ZnAlSb2 (space group I-42d); r2SCAN+rVV10; unscreened plasma energy of the conduction electrons 4.21 eV; minimum unscreened plasma energy over polarizations 4.05 eV; energy of the lowest plasmon mode 1.84 eV; width of the transparent region above the plasmon frequency 0.00 eV; solar absorptance αs (opaque) 54 %; luminous transmittance of a 10 nm thick film 83 %
MgBeSn2P4 (space group I-4); DFT (r2SCAN); average on-site harmonic force constant for magnesium 119 N/m; average on-site harmonic force constant for beryllium 111 N/m; average on-site harmonic force constant for tin 187 N/m; average on-site harmonic force constant for phosphorus 165 N/m
C13H11ClCuN3 (space group Cmc21), point defect S_Cl; hybrid DFT (HSE06) (remark: further charges may be stable); (0/-1) level relative to the valence band maximum 1.68 eV; (0/-1) level's depth below the conduction band minimum 0.79 eV
La3Ge3Cl2 (space group C2/m); r2SCAN + spin-orbit coupling (remark: The undoped crystal's own electrons and holes change the coefficient by 10 μV/K or more up to 10²¹ per cm³ at 300 K, up to 10²¹ at 600 K and up to 10²¹ at 900 K, and the second set's often at heavier doping and lower temperature too. Those values, of which some even have their sign reversed, hang on the overlap, and on giving electrons and holes the same relaxation time. r2SCAN can close a real gap. HSE06 gives these bands no gap); S (undoped, third-best conducting axis, 300 K) 2 uV/K; S (undoped, third-best conducting axis, 600 K) 1 uV/K; S (undoped, third-best conducting axis, 900 K) -1 uV/K
Y(0001) on Sc2O3(110) (bixbyite structure); r2SCAN+rVV10; interlayer distance at the interface 1.81 Å
ordered CdS0.25Se0.25Te0.5 (space group P-4m2); Stillinger-Weber (force field); Voigt–Reuss–Hill shear modulus 25.37 GPa; Hill Young's modulus EH 64.75 GPa; elastic tensor component C11 80.39 GPa; elastic tensor component C12 26.50 GPa; elastic tensor component C13 35.79 GPa; elastic tensor component C33 77.55 GPa
CoSi2 on AlP(001); r2SCAN with HSE06 band edges (remark: this method failed a lab check: a barrier's change between two contacts on one III–V crystal; this method failed a lab check: a barrier's change between two nitrides or other such compounds on Si or Ge); n-type barrier height 0.93 eV; p-type barrier height 1.33 eV
RbAuSe (space group Cmcm), point defect v_Au; r2SCAN+rVV10 with HSE06 band edges; (0/-1) level relative to the valence band maximum 0.61 eV; (0/-1) level's depth below the conduction band minimum 2.05 eV
CaPd2Ag10 (space group Fmmm); DFT (r2SCAN); imaginary part of the interband dielectric function at 3 eV 5.7; imaginary part of the interband dielectric function at 5 eV 3.7
rock-salt MgO (100) on emplectite BiCuS2 (001); r2SCAN+rVV10; interface separation energy 0.368 J m⁻²; shortest interatomic distance across the interface 2.70 Å; interface dipole Δ -0.0904 eV
ordered Rb0.5Na2.5As (space group P3m1); hybrid DFT (HSE06); calculated Eg 0.46 eV
AlVO4 (space group P-1); hybrid DFT (HSE06); calculated Eg 4.72 eV
AgNbO3 (space group Pm-3m); DFT (r2SCAN); K0 213 GPa
LaCuGe (space group P-6m2); DFT (r2SCAN) (remark: metallic, and in good metals electrons carry most of the heat); electronic thermal conductivity LσT at 300 K (Wiedemann–Franz) 9.9 W/(m·K); B/G 1.84; vl 4.55 km/s; vt 2.55 km/s; average elastic wave velocity vm 2.84 km/s; Debye temperature TD 302 K; κL,min 0.68 W/(m·K); vs measured: LaCuGe (alloy, P6/mmm): Debye temperature 231 K (calorimetric, heat capacity below 10 K)
Dy4Te3S4 (space group C2/m), point defect v_S, 4g site at (0, 0.28, 0), under growth conditions most favorable to the defect; r2SCAN+rVV10 with HSE06 band edges (remark: further charges may be stable); formation energy at the VBM for charge state +2 -0.33 eV; formation energy at the VBM for charge state +1 0.99 eV; formation energy at the VBM for charge state 0 2.35 eV; formation energy at the VBM for charge state -1 4.24 eV
YNiRuIrPdZn (space group Cm); DFT (r2SCAN) (remark: the magnetic order is undecided); site magnetic moment (max.) 0.43 μB; magnetisation μ0M 0.01 T; abs(P(EF)) 1 %; ferromagnetic stabilization energy relative to the lowest competing magnetic order 0.0 meV per magnetic atom
Ca2Rh2Sn (space group Immm); DFT (r2SCAN); E_form -0.63 eV per atom
terbium iron garnet (Tb3Fe5O12); HSEsol (remark: 4f moments left out); magnetic moment per atom 0.25 μB per atom; vs measured: saturation moment per atom 0.91 μB (garnet, 0 K)
film of AgMg (110) on tetragonal zirconia-type ZrO2 (101); r2SCAN+rVV10 (remark: this method failed a lab check: a work of adhesion's change between two substrates); work of interfacial separation per unit area 0.95 J m⁻²; work of adhesion (capped at twice the metal surface energy) 0.95 J m⁻²; contact angle 97 °
TlYHgF6 (space group P312); DFT (r2SCAN); effective mass of holes in the a–b plane 2.0 m0; hole effective mass along [001] 2.2 m0
β-magnesium sulfate, temperature: 600 K; DFT (r2SCAN); single-grain lattice thermal conductivity κl (a axis, 100 nm grain) 2.2 W/(m·K); b-axis lattice thermal conductivity of a single 100 nm grain 2.6 W/(m·K); κL along c in a single 100 nm grain 2.4 W/(m·K)
Mg2NbVO6 (space group R3); r2SCAN+U (remark: without LO-TO splitting); highest phonon wavenumber at q = 0 (without LO–TO splitting) 768 cm-1
Ta4FeSi (space group P4/mcc); DFT (r2SCAN); Vzz at the Ta nucleus 12.1 ×10²¹ V/m²; tantalum electric field gradient (EFG) asymmetry parameter 0.25; magnitude of the Ta quadrupole coupling constant 926 MHz; position of the highest-frequency peak in the tantalum NQR spectrum 197 MHz; Vzz at the Fe nucleus 2.04 ×10²¹ V/m²; iron electric field gradient (EFG) asymmetry parameter 0.00
BaAu2Zn5 (space group Immm); DFT (r2SCAN); cell volume per atom 20.1 A^3/atom